Computed values

According to PET-OMat-S (machine-learned potential), Ti$_2$RuCu (P4mm) has a C$_{44}$ of 78.77 GPa, a ν$_{VRH}$ of 0.323, a v$_L$ (polycrystal) of 5.612 km s⁻¹, a polycrystalline transverse sound velocity of 2.869 km s⁻¹ and a Debye temperature derived from elastic moduli of 391.5 K.
At the PET-MAD-S 1.6 (machine-learned potential) level, TaMo$_2$Pt (P4$_2$/mmc) shows a C$_{44}$ of 53.14 GPa, a ν$_{VRH}$ of 0.339, a v$_L$ (polycrystal) of 4.646 km s⁻¹, a polycrystalline transverse sound velocity of 2.291 km s⁻¹ and a Debye temperature derived from elastic moduli of 303.9 K.
According to PET-OMAD-S (machine-learned potential), AuInO$_2$ (P6$_3$/mmc) has a C$_{44}$ of 22.24 GPa, a ν$_{VRH}$ of 0.366, a v$_L$ (polycrystal) of 4.345 km s⁻¹, a polycrystalline transverse sound velocity of 1.997 km s⁻¹ and a Debye temperature derived from elastic moduli of 273.9 K.
According to PET-OMAD-S (machine-learned potential), HfNbC$_2$ (P4/mmm) has a C$_{44}$ of 123.4 GPa, a ν$_{VRH}$ of 0.239, a v$_L$ (polycrystal) of 6.639 km s⁻¹, a polycrystalline transverse sound velocity of 3.885 km s⁻¹ and a Debye temperature derived from elastic moduli of 567.1 K.
At the PET-OMat-S (machine-learned potential) level, TaSiC$_2$ (R3m) shows a C$_{44}$ of 54.26 GPa, a ν$_{VRH}$ of 0.301, a v$_L$ (polycrystal) of 6.312 km s⁻¹, a polycrystalline transverse sound velocity of 3.368 km s⁻¹ and a Debye temperature derived from elastic moduli of 483.9 K.
According to PET-OMat-S (machine-learned potential), omega-phase hafnium has a C$_{44}$ of 41.05 GPa, a ν$_{VRH}$ of 0.271, a v$_L$ (polycrystal) of 3.525 km s⁻¹, a polycrystalline transverse sound velocity of 1.975 km s⁻¹ and a Debye temperature derived from elastic moduli of 232.7 K. As measured, Hf (P63/mmc) has a Poisson's ratio of 0.3 (polycrystal, 97% Hf, 2.8% Zr), a longitudinal speed of sound of 3671 m/s and a Debye temperature of 252 K (low-temperature value). As measured, Hf (hcp, P63/mmc) has a transverse speed of sound of 2000 m/s.
According to PET-OMAD-S (machine-learned potential), calcite lutetium borate (R$\bar{3}$c) has a C$_{44}$ of 26.22 GPa, a ν$_{VRH}$ of 0.371, a v$_L$ (polycrystal) of 4.757 km s⁻¹, a polycrystalline transverse sound velocity of 2.151 km s⁻¹ and a Debye temperature derived from elastic moduli of 319.1 K.
According to SevenNet-l3i5 (machine-learned potential), TaNbN (P3m1) has a C$_{44}$ of 89.05 GPa, a ν$_{VRH}$ of 0.345, a v$_L$ (polycrystal) of 5.647 km s⁻¹, a polycrystalline transverse sound velocity of 2.743 km s⁻¹ and a Debye temperature derived from elastic moduli of 383.1 K.
According to GGA-PBE, CsCl-type RuTi has a C$_{44}$ of 86.82 GPa, a ν$_{VRH}$ of 0.284, a v$_L$ (polycrystal) of 6.520 km s⁻¹, a polycrystalline transverse sound velocity of 3.582 km s⁻¹ and a Debye temperature derived from elastic moduli of 486.3 K.
According to GGA-PBE, B2 HfRu (Pm-3m) has a C$_{44}$ of 79.67 GPa, a ν$_{VRH}$ of 0.287, a v$_L$ (polycrystal) of 4.912 km s⁻¹, a polycrystalline transverse sound velocity of 2.685 km s⁻¹, a Debye temperature derived from elastic moduli of 346.1 K and an orientationally averaged unscreened plasma frequency of 4.397 eV.
According to PET-OMAD-S (machine-learned potential), RhCuAl$_2$ (P4/mmm) has a C$_{44}$ of 103.9 GPa, a ν$_{VRH}$ of 0.317, a v$_L$ (polycrystal) of 5.823 km s⁻¹, a polycrystalline transverse sound velocity of 3.015 km s⁻¹ and a Debye temperature derived from elastic moduli of 427.5 K.
According to PET-OMAD-S (machine-learned potential), rutile germanium dioxide (under 12 GPa) has a C$_{44}$ of 161.1 GPa and a ν$_{VRH}$ of 0.362. In the lab, GeO2 (rutile structure, P42/mnm) at ambient pressure shows a C44 of 161.5 GPa (298 K). In the lab, GeO2 (rutile, P42/mnm) at ambient pressure shows a Poisson's ratio of 0.256 (293 K, Hill average of single-crystal elastic constants, ultrasonic pulse).
At the PET-OMAD-S (machine-learned potential) level, CaGaSnH (P3m1) shows a C$_{44}$ of 27.54 GPa, a ν$_{VRH}$ of 0.263, a v$_L$ (polycrystal) of 4.032 km s⁻¹, a polycrystalline transverse sound velocity of 2.287 km s⁻¹ and a Debye temperature derived from elastic moduli of 281.4 K.
According to GGA-PBEsol, LaZn (Pm$\bar{3}$m) (under 6 GPa) has a C$_{44}$ of 50.47 GPa, a ν$_{VRH}$ of 0.332, a v$_L$ (polycrystal) of 3.920 km s⁻¹, a polycrystalline transverse sound velocity of 1.965 km s⁻¹ and a Debye temperature derived from elastic moduli of 231.3 K.
At the GGA-PBEsol level, Al$_3$BN$_2$P$_2$ (P$\bar{4}$m2) (uniaxially strained by +2.4% along [001]) shows a C$_{44}$ of 119.8 GPa, a total energy per atom referenced to zero strain of 3.227 meV/atom, a σ$_{uniaxial}$ (tensile > 0) of 3.493 GPa, a ν$_{VRH}$ of 0.239, a v$_L$ (polycrystal) of 9.616 km s⁻¹ and a polycrystalline transverse sound velocity of 5.628 km s⁻¹.
At the GGA-PBE level, rock-salt calcium sulfide (Fm$\bar{3}$m) (under 2 GPa) shows a C$_{44}$ of 33.94 GPa, a ν$_{VRH}$ of 0.233, a v$_L$ (polycrystal) of 6.766 km s⁻¹, a polycrystalline transverse sound velocity of 3.992 km s⁻¹ and a Debye temperature derived from elastic moduli of 466.3 K.
At the PET-OMAD-S (machine-learned potential) level, hcp Ag (P63/mmc) shows a C$_{44}$ of 35.31 GPa, a ν$_{VRH}$ of 0.341, a v$_L$ (polycrystal) of 3.965 km s⁻¹, a polycrystalline transverse sound velocity of 1.948 km s⁻¹ and a Debye temperature derived from elastic moduli of 255.1 K. Experiment gives Ag (3-layer polytype, Fm-3m) a Debye temperature of 215 K (calorimetric, fitted where Cm = half of 3R). Experiment gives Ag (Fm-3m) a longitudinal speed of sound of 3700 m/s, or 3.7 km/s (298 K, approximate typical value) and a transverse speed of sound of 1610 m/s, or 1.61 km/s (298 K). Experiment gives Ag (fcc, Fm-3m) a Poisson's ratio of 0.38.
According to PET-OMAD-S (machine-learned potential), RhIrAl$_2$ (P4/mmm) has a C$_{44}$ of 121.6 GPa, a ν$_{VRH}$ of 0.281, a v$_L$ (polycrystal) of 5.661 km s⁻¹, a polycrystalline transverse sound velocity of 3.126 km s⁻¹ and a Debye temperature derived from elastic moduli of 438.6 K.
At the r2SCAN+D3(BJ)-ATM level, wurtzite aluminum phosphide shows a C$_{44}$ of 40.88 GPa.
At the GGA-PBEsol level, HfPtSi (F$\bar{4}$3m) shows a C$_{44}$ of 86.63 GPa, a ν$_{VRH}$ of 0.322, a v$_L$ (polycrystal) of 4.738 km s⁻¹, a polycrystalline transverse sound velocity of 2.426 km s⁻¹ and a Debye temperature derived from elastic moduli of 306.8 K.
According to PET-OMAD-S (machine-learned potential), stolzite (lead tungstate) has a C$_{44}$ of 21.61 GPa, a ν$_{VRH}$ of 0.352, a v$_L$ (polycrystal) of 3.448 km s⁻¹, a polycrystalline transverse sound velocity of 1.648 km s⁻¹ and a Debye temperature derived from elastic moduli of 224.5 K.
At the GGA-PBEsol level, L21 HfNi$_2$Al shows a C$_{44}$ of 56.73 GPa, a ν$_{VRH}$ of 0.363, a v$_L$ (polycrystal) of 4.986 km s⁻¹, a polycrystalline transverse sound velocity of 2.314 km s⁻¹ and a Debye temperature derived from elastic moduli of 324.9 K. In experiments on it, the Debye temperature is 287 K (calorimetric, low-temperature specific heat).
According to MACE-MPA-0 (machine-learned potential), AgPdSn$_2$ (P$\bar{3}$m1) has a C$_{44}$ of 24.33 GPa and a ν$_{VRH}$ of 0.386.
According to GGA-PBEsol, TaMo (Pm-3m) (on the lattice of WMo) has a C$_{44}$ of 92.09 GPa, a ν$_{VRH}$ of 0.339, a v$_L$ (polycrystal) of 5.505 km s⁻¹, a polycrystalline transverse sound velocity of 2.716 km s⁻¹ and a Debye temperature derived from elastic moduli of 364.0 K.